DFT results

Crystal & Symmetry & System & Functional & Total magnetic moment per atom [μB/atom] & experiment \\
\hline
GaSeCl & Pmn21 & - & HSE06+D3 & 0.00 & - \\
Co4NbTi5 & P4/mmm & pressure: 9 GPa & DFT-LDA & 0.00 & - \\
NiPt & R-3m & (11-20)-plane biaxial strain: -1% & DFT (PBEsol) & 0.48 & unstrained Ni0.5Pt0.5 (alloy, Fm-3m): saturation moment per atom 0.22 μB (average moment per atom) \\
EuFe2Si2(1 0 1) & I4/mmm & 10.9 Å thick & HSE06 hybrid DFT & 2.26 & - \\
Cu6MnZn5 & Immm & - & r2SCAN meta-GGA & 0.36 & - \\
Fe2GaPt & P4/mmm & - & r2SCAN meta-GGA & 1.41 & - \\
BaPt2Sn2 & P21/m & - & r2SCAN meta-GGA & 0.00 & - \\
Mg5Sb2Si & R-3m & - & r2SCAN+rVV10 & 0.00 & - \\